DFT results

## molybdenum ruthenium iridium oxide (MoRuIrO6) (P3m1), -1% equibiaxial strain in (0001)
mBEEF results
volume: 9.6 Å^3/atom

## cerium lithium germanide (CeLiGe) (P63/mmc)
GAM results
remark: doubtful
volume: 23.9 Å^3/atom

## NaYS2 (R-3m)
DFT-PBEsol results
volume: 22.1 Å^3/atom
measured: volume = 22.49 Å³/atom (302 K, diffraction)

## Mg2SO4 (P2/c)
MACE-MPA-0+D3(BJ) (machine-learned potential) results
volume: 14.6 Å^3/atom

## L10 CoPt (P4/mmm), -1% strain applied along the [001] axis
optB88-vdW results
volume: 13.4 Å^3/atom
measured: unstrained CoPt (P4/mmm): volume = 13.34 Å³/atom (diffraction)

## HfTiAsSb (P63mc)
HSEsol results
volume: 20.4 Å^3/atom

## barium magnesium rhenium nitride (Ba2MgRe2N6) (R-3m)
DFT-r2SCAN results
volume: 17.6 Å^3/atom

## magnesium zinc mercury selenide (Mg2ZnHgSe4) (Cm)
MACE-MPA-0 (machine-learned potential) results
volume: 27.2 Å^3/atom

## MgLaCuP2 (P3m1), -0.8% biaxial strain in the (11-20) plane
r²SCANh+SOC results
volume: 20.4 Å^3/atom

## Ruddlesden-Popper distrontium titanate
DFT-PBEsol results
volume: 13.4 Å^3/atom
measured: volume = 13.58 Å³/atom (diffraction)

## β-CsBiS2 (P21/c)
DFT-r2SCAN results
volume: 34.7 Å^3/atom

## C14H8Br2O2 (P21212)
r²SCAN+rVV10 results
volume: 11.2 Å^3/atom

## Zr2AuNiCu2In2 (P-4m2)
DFT-HSE06 results
volume: 16.9 Å^3/atom

## Pt2GeSn (Pmmn)
PET-OMat-S (machine-learned potential) results
volume: 19.2 Å^3/atom

## Sr2Zr3O8 (C2/m)
MACE-MPA-0 (machine-learned potential) results
volume: 15.9 Å^3/atom

## InGa4P3Sb2 (R3m), +3% equibiaxial strain in (0001)
AM05 results
volume: 25.7 Å^3/atom

## cadmium yttrium bismuth oxide (Cd2YBiO6) (R3)
vdW-DF3-opt2 results
volume: 14.1 Å^3/atom

## calcium molybdenum oxide (Ca2MoO5) (C2), at a pressure of 3 GPa
HSEsol results
volume: 14.1 Å^3/atom

## Ti6MnP2 (P-62m)
PET-OMat-S (machine-learned potential) results
volume: 14.8 Å^3/atom

## sodium indate (NaInO2) (R3m)
DFT-r2SCAN results
volume: 12.7 Å^3/atom

## rubidium aluminate (RbAlO2) (I-42d)
HSEsol results
volume: 15.1 Å^3/atom
measured: RbAlO2 (Fd-3m): volume = 15.47 Å³/atom (diffraction)

## dipotassium hexafluororhenate (K2ReF6) (P-3m1)
DFT-r2SCAN results
volume: 14.9 Å^3/atom
measured: volume = 15.34 Å³/atom (diffraction)

## intermetallic Hf3Os2Hg2 (I4/mmm)
DFT-r2SCAN results
volume: 19.0 Å^3/atom

## intermetallic CuAuGa2Al2 (R-3m)
DFT-r2SCAN results
volume: 17.0 Å^3/atom

## intermetallic La3Co2Sn7 (Cmmm)
r²SCAN+rVV10 results
volume: 24.4 Å^3/atom
measured: volume = 24.28 Å³/atom (diffraction)

## gallium tin germanide (GaSn2Ge2) (I-4)
r²SCAN+rVV10 results
volume: 21.8 Å^3/atom

## Zr3NiN (Cmcm)
r²SCAN+rVV10 results
volume: 16.0 Å^3/atom

## intermetallic Ba2SrAu2 (P4/mbm)
DFT-r2SCAN results
volume: 36.0 Å^3/atom

## TlCoFeF6 (P-1)
r²SCAN+U results
volume: 15.9 Å^3/atom

## intermetallic Hf2IrAg (P4/mmm)
HISS+SOC results
volume: 18.3 Å^3/atom

## intermetallic Ti3Ni2Ir (Cmmm)
DFT-r2SCAN results
volume: 13.9 Å^3/atom

## rubidium platinum fluoride (RbPtF6) (P-1)
DFT-r2SCAN results
volume: 15.7 Å^3/atom